formula & space group & case & theory & remark & result & measured \\
\hline
BaLa$_5$Zn$_6$ & Cmmm, #65 & - & DFT (r2SCAN) & metallic, and in good metals electrons carry most of the heat & Pugh's ratio B/G 1.77; speed of sound (longitudinal) 3.50 km/s; v$_t$ 1.98 km/s; average sound speed v$_{avg}$ 2.20 km/s; Debye temp. 218 K; κ$_L$,min 0.46 W m-1 K-1 & - \\
Cs$_4$InI$_5$ & I4, #79 & - & r2SCAN+rVV10 & - & net magnetic moment μ 0.00 μB per atom & - \\
Ta$_4$NbRu & P4/mmm, #123 & - & DFT (r2SCAN) & - & real dielectric function ε$_1$(633 nm) -5.4; imaginary permittivity ε″ at 633 nm 26 & - \\
Sr$_2$BiTe & Cmcm, #63 & - & r2SCAN+rVV10 & - & plasma frequency 2.29 eV; root mean square (RMS) electron velocity on the Fermi surface 4.02 ×10⁵ m/s; bulk resistivity × electron mean free path 41.8 ×10⁻¹⁶ Ω m²; minimum unscreened plasma frequency 0.99 eV; maximum plasma frequency 3.46 eV; ρλ product along the best axis 19.2 ×10⁻¹⁶ Ω m² & - \\
C$_3$Se$_2$ & Cmce, #64 & - & B1WC & - & theoretical minimum direct band gap 2.215 eV & - \\
alpha-quartz silica & - & (Zr$_{Si}$–Li$_{i}$) defect complex & PBE0 & - & donor level (+1/0) above E$_v$ 6.55 eV & - \\
TmBi$_2$O$_4$Br & P4/mmm, #123 & free holes & r2SCAN + SOC & - & thermopower at 900 K for a doping level of 1e+18 cm⁻³ 747 μV K⁻¹; thermopower at 900 K for a doping level of 1e+19 cm⁻³ 549 μV K⁻¹; thermopower at 900 K for a doping level of 1e+20 cm⁻³ 353 μV K⁻¹; thermopower at 900 K for a doping level of 1e+21 cm⁻³ 170 μV K⁻¹ & - \\
Ca$_2$I$_3$Br & P-3m1, #164 & - & r2SCAN+rVV10 & - & theoretical direct band gap 4.13 eV; theoretical band gap including spin-orbit coupling 3.86 eV & - \\
NbMn$_2$Pd$_8$ & C2/m, #12 & - & DFT (r2SCAN) & - & net magnetic moment μ 0.00 μB per atom & - \\
Hg2Mg3S4Se & R3m & +3% shear strain between [11-20] and [0001] & hybrid DFT (HSE06) & - & theoretical minimum direct band gap 1.506 eV & - \\
In$_7$S$_{10}$ & R32, #155 & - & DFT (r2SCAN) & signs depend on the cell's orientation & nonlinear optical coefficient d$_{11}$ 4.50 pm/V & - \\
Ca$_2$Ni$_2$Ge$_2$N & C2/m, #12 & - & DFT (r2SCAN) & - & plasma frequency 3.81 eV; root mean square (RMS) electron velocity on the Fermi surface 4.06 ×10⁵ m/s; bulk resistivity × electron mean free path 14.7 ×10⁻¹⁶ Ω m²; minimum unscreened plasma frequency 2.25 eV; maximum plasma frequency 4.55 eV; ρλ product along the best axis 10.8 ×10⁻¹⁶ Ω m² & - \\
stannite Cu$_2$CdGeTe$_4$ & - & - & PET-OMat-S+D3(BJ) (machine-learned potential) & - & lowest zone-center optical phonon frequency (negative if imaginary) 31.13 cm^-1; isotropic average of the lattice thermal conductivity tensor at 300 K 3.129 W m-1 K-1; lattice thermal conductivity perpendicular to the c axis at 300 K 3.453 W m-1 K-1; c-axis lattice thermal conductivity at 300 K 2.482 W m-1 K-1; κ$_l$,avg (300 K, no isotope scattering) 3.166 W m-1 K-1 & - \\
Ti$_{12}$AuGa$_3$ & Pmmm, #47 & - & DFT (r2SCAN) & - & N_3d(E$_F$) of Ti in states/(eV·Ti atom) 0.73; N_5d(E$_F$) of Au in states/(eV·Au atom) 0.049; N_4s(E$_F$) of Ga in states/(eV·Ga atom) 0.016; N_4p(E$_F$) of Ga in states/(eV·Ga atom) 0.16 & - \\
Pr$_3$Cu$_4$Sn$_4$ & Immm, #71 & - & DFT (r2SCAN) & - & elastic tensor component C$_{44}$ 43.2 GPa; elastic tensor component C$_{55}$ 54.6 GPa; elastic tensor component C$_{66}$ 64.0 GPa & - \\
CaZnF$_4$(101)/LiRhO$_2$(0001) junction & - & - & r2SCAN+rVV10 with HSE06 band edges & - & ΔE$_v$ (film relative to the substrate) -4.61 eV; ΔE$_c$ (film relative to the substrate) -0.17 eV & - \\
Ba2ZnGe2O7 & P-421m & Al on Zn's site, in the growth that favours it most & r2SCAN with HSE06 band edges & - & midgap formation energy -1.06 eV & - \\
Sr2YTaO6 & P21/c & Ta vacancy & r2SCAN with HSE06 band edges & - & zero-phonon line energy E$_{ZPL}$ for capture of an electron by the defect with charge -1 2.88 eV; E$_{rel}$ (e⁻ capture at q = -1) 2.96 eV & - \\
BaSr$_2$NiO$_4$ & C2/c, #15 & - & MACE-MPA-0+D3(BJ) (machine-learned potential) & - & lowest zone-center optical phonon frequency (negative if imaginary) 55.82 cm^-1 & - \\
Pd$_5$Ag & C2/m, #12 & - & DFT (r2SCAN) & - & DOS near E$_F$ (about ±0.2 eV) 1.605 states/eV per atom & - \\
Cu$_2$CdO$_4$ & I4$_1$/a, #88 & (001) biaxial strain, ε = -1.5% & hybrid DFT (HSE06) & doubtful: two programs disagree under PBEsol & theoretical electronic band gap 1.72 eV & - \\
Cu$_2$HgI$_3$Cl & Cm, #8 & - & r2SCAN+rVV10 & - & energy above the convex hull 33 meV atom⁻¹; E$_{coh}$ per atom 2.44 eV/atom; theoretical density 5.82 g cm⁻³; formation energy per atom including spin-orbit coupling -0.339 eV/atom & - \\
LiNbO3-type magnesium titanate & R3c, #161 & - & MACE-MPA-0 (machine-learned potential) & - & C$_{44}$ 63.48 GPa; polycrystalline Poisson's ratio ν (Hill average) 0.290; aggregate compressional wave velocity V$_P$ 8.248 km/s; transverse wave speed c$_T$ in a polycrystalline solid 4.487 km/s; Debye temperature from elastic wave velocities 678.5 K & MgTiO3 (R-3): Debye temperature = 687 K (from elastic constants, from the density and sound velocities measured by Liebermann); MgTiO3 (ilmenite structure, R-3): longitudinal speed of sound = 8.38 km/s (polycrystal), transverse speed of sound = 4.49 km/s (polycrystal) \\
In$_3$O & P-3m1, #164 & - & r2SCAN with the coupling to phonons & - & r2SCAN electronic specific heat coefficient γ, including any spin-orbit correction 4.51 mJ/(mol K²) & - \\
RuOF$_2$ & Pca2$_1$, #29 & - & r2SCAN+rVV10 & - & Néel point 216 K; mean-field ordering temperature 595 K; Curie–Weiss temperature -694 K; bandwidth of the spin-wave dispersion 174 meV; highest magnon speed 65 km/s & - \\
TaNb$_6$Rh & Amm2, #38 & - & DFT (r2SCAN) & - & R at λ = 450 nm 58 %; R at λ = 550 nm 65 %; R at λ = 633 nm 66 %; R at λ = 650 nm 66 % & - \\
manganese hexafluorotitanate (MnTiF$_6$) & P-1, #2 & - & DFT-PBEsol & - & net magnetic moment μ 0.00 μB per atom & - \\
amorphous 66.3HfO$_2$-23.2SiO$_2$-10.5Al$_2$O$_3$ (mol%) & - & - & r2SCAN+rVV10 & a learned potential made the glass & high-frequency relative permittivity (ε$_∞$) 3.59; static dielectric constant ε$_0$ 14.3 & - \\
Cu2GaHoO7Sr2 & Ima2 & - & r2SCAN+U & - & shortest Ga–O distance 1.83 angstrom; shortest Cu–O distance 1.92 angstrom; shortest Ho–O distance 2.32 angstrom; shortest Sr–O distance 2.46 angstrom & - \\
AuPd$_4$In & Cmmm, #65 & - & DFT (r2SCAN) & - & theoretical electronic band gap 0.00 eV & - \\
C$_{16}$H$_{14}$Cl$_2$O$_3$ & P2$_1$, #4 & - & r2SCAN+rVV10 & - & ΔE$_f$ -0.23 eV/atom & - \\
Al$_{0.125}$B$_{0.875}$N & P6$_3$/mmc, #194 & random mixed crystal & hybrid DFT (HSE06) & The cell didn't keep the structure that is given, since its atoms moved up to 1.1 Å from their sites, so its values are those of a distorted form & theoretical band gap including spin-orbit coupling 4.97 eV & - \\